Calculated properties

With r2SCAN+rVV10, we obtain for RbGa7 (R-3m) a net magnetization of 0.00 Bohr magnetons per atom.
With G₀W₀@r2SCAN, we obtain for α-cristobalite SiO₂ a lowest direct r2SCAN+G0W0 bandgap of 9.60 eV and a direct QP gap minus fundamental QP gap (G_0W_0 from r2SCAN) of 0.00 eV. As measured, SiO2 (P42/mnm) has an optical gap of 8.75 eV (single crystal, 290 K, optical absorption threshold).
With HSE06, we obtain for FeF₂ (C2/m, No. 12) a theoretical minimum direct energy gap of 3.78 eV and a ρ_calc of 3.99 g/cc. As measured, FeF2 (rutile, P42/mnm) has a density of 4.28 g/cm³.
Calculations on a PdSr(110) slab (Pm-3m, No. 221) with PBE yield a surface energy of 0.56 J/m^2.
With r2SCANh, we obtain for antifluorite K₂Te a theoretical lowest direct band-gap energy E_dir of 3.233 eV.
Calculations on WReFe (P3m1) with r2SCAN yield a ρ_calc of 16.40 g/cc, an energy relative to competing phases of 46 meV per atom, a cohesive energy (E_coh) of 6.69 eV atom⁻¹ and a DOS at EF of 0.39 per eV per atom.
With r2SCAN, we obtain for PdNaCsC₂ (Pmm2, No. 25) a formation energy per atom of 0.05 eV atom⁻¹.
With r2SCAN+rVV10, we obtain for FeRbTe₂ (C2/m, No. 12) a cell volume per atom of 34.3 Å3/atom.
Calculations on K4SiO4 (P21/c) with r2SCAN (remark: without LO-TO splitting) yield a highest-frequency Γ mode without LO–TO splitting of 898 cm^-1.
Calculations on InAlSiSe4 (I-4) with r2SCAN yield a ρ_calc of 4.08 g/cc, an energy relative to competing phases of 113 meV per atom and a cohesive energy (E_coh) of 3.59 eV atom⁻¹.
With r2SCAN+rVV10, we obtain for PdCaSi (P2₁/c, No. 14) a formation energy per atom of -0.81 eV atom⁻¹.
Calculations on FeAg₃Cl₆ (P2₁/c, No. 14) with r2SCAN+U+rVV10 yield a net magnetization of 0.00 Bohr magnetons per atom.